HSE06 hybrid DFT run on cesium hydrosulfide (P21/m, #11) finished: calculated smallest valence-to-conduction band gap at the same k-point = 4.255 eV
HSE06 hybrid DFT run on SrCu2 (P6/mmm) finished: θ_D from the mean sound velocity = 229.6 K
r2SCAN shifted to the HSE06 gap run on KTlUO4 (I4mm, #107) finished: RI at 589 nm (polarization ⊥ c) = 2.07, n (E ∥ c, λ = 589 nm) = 2.10
r2SCAN meta-GGA run on LaScGe (P4/nmm) finished: average partial charge on lanthanum by Bader partitioning = 1.13 e, average partial charge on scandium by Bader partitioning = 1.22 e, average partial charge on germanium by Bader partitioning = -2.35 e
r2SCAN meta-GGA run on ScRuSi (P-62m, #189) finished: calculated bandgap = 0.00 eV [expt.: ScRuSi (Pnma): band gap 0 eV (a metal, no gap)]
r2SCAN meta-GGA run on Nd3SbO7 (Cmcm) finished: neodymium phonon band centre = 138 cm⁻¹, antimony phonon band centre = 240 cm⁻¹, oxygen phonon band centre = 410 cm⁻¹
r2SCAN meta-GGA run on YPt2Ge2 (C2/m, #12) finished: Ge 4p orbital occupancy per atom = 2.9, occupied Ge 4p band center relative to the Fermi level = -4.19 eV
r2SCAN meta-GGA run on Cu3Se2S (Cc, #9) finished: V_zz(S) = 0.37 ×10²¹ V/m², asymmetry parameter of the electric field gradient at S = 0.99, S NQCC (absolute value) = 0.620 MHz, highest S NQR frequency = 0.357 MHz
DD-RSH-CAM run on AuAsS (Pca21), Cl on S's site finished: (+/-) thermodynamic transition level above the valence band edge = 0.48 eV, (+/-) thermodynamic transition level below the conduction band edge = 0.27 eV
HSE06 hybrid DFT run on magnesium orthostannate (P4122, #91), (110)-oriented surface, outermost layer a half layer of Mg, subsurface MgO2, from the bulk band edges finished: surface ionization potential = 7.33 eV
MS-B86bl run on Mg3Sc4Zr (P4/mmm, #123) finished: N(E) within ~0.2 eV of E_F = 1.038 states/eV per atom
HSE06 hybrid DFT run on SrSnS3 (Pnma, #62), antimony-for-tin substitution finished: (+/0) thermodynamic transition level above the valence band edge = 0.99 eV, (+/0) thermodynamic transition level below the conduction band edge = 0.62 eV, (0/-) thermodynamic transition level above the valence band edge = 1.07 eV, (0/-) thermodynamic transition level below the conduction band edge = 0.54 eV
r2SCAN meta-GGA run on Na2ZrSi4O11·2H2O (P21/c, #14) finished: formation energy relative to the convex hull = 0.0 meV atom⁻¹, cohesive energy of the solid = 5.57 eV/atom, ρ = 2.72 g/cm3
r2SCAN meta-GGA run on VWRhIr (I-4m2, #119) finished: PDOS(E_F) of vanadium 3d orbitals per eV per atom of V = 1.24, PDOS(E_F) of tungsten 5d orbitals per eV per atom of W = 0.68, PDOS(E_F) of rhodium 4d orbitals per eV per atom of Rh = 0.32, PDOS(E_F) of iridium 5d orbitals per eV per atom of Ir = 0.37
HSE06+BSE run on K5AgO2Se (P4/mmm, #123) finished: E_B of the lowest-lying direct exciton = 1.323 eV
r2SCAN+rVV10 run on CaLa4As5 (Immm, #71) finished: mean atomic volume = 29.0 A^3/atom
PET-OMat-S (machine-learned potential) run on Sb2B2PAs3 (Cm, #8) finished: bulk modulus B = 47 GPa
r2SCAN meta-GGA run on Mg8IrZn2 (Imm2, #44) finished: average partial charge on magnesium by Bader partitioning = 1.40 e, average partial charge on iridium by Bader partitioning = -5.05 e, average partial charge on zinc by Bader partitioning = -3.06 e
r2SCAN with HSE06 band edges run on HfPd3–In2AsP(001) interface (remark: this method failed its lab check) finished: φ_Bn = 0.06 eV, φ_Bp = 0.69 eV
r2SCAN+rVV10 run on HfBr4 (P2/c) finished: average partial charge on hafnium by Bader partitioning = 2.28 e, average partial charge on bromine by Bader partitioning = -0.57 e
DFT (PBEsol) run on β-aluminum titanate (Cmcm, #63), ruthenium-for-aluminum substitution, 1-in-12 replacement finished: net spin magnetic moment per cell = 1 μB, highest spin magnetic moment among all atomic sites = 0.613 μB
r2SCAN+rVV10 run on Pm-3m ZrIr3(110) on P63/mcm Zr5Si3(10-10) finished: separation work = 5.98 J/m2, shortest interatomic distance across the interface = 2.32 angstrom, contact potential = 1.02 eV
r2SCAN meta-GGA run on CoRh4Ir4 (I4/mmm, #139) finished: V_zz(Co) = 1.04 ×10²¹ V/m², asymmetry parameter of the electric field gradient at Co = 0.00, Co NQCC (absolute value) = 10.6 MHz, highest Co NQR frequency = 2.27 MHz, V_zz(Rh) = -0.94 ×10²¹ V/m²
PBEsol+SOC run on ferroelectric lithium tantalate, barium-for-tantalum substitution, 1-in-8 replacement finished: net spin magnetic moment per cell = 2.991 μB, highest spin magnetic moment among all atomic sites = 0.505 μB, largest magnitude of the atomic orbital moment μ_L = 0.012 μB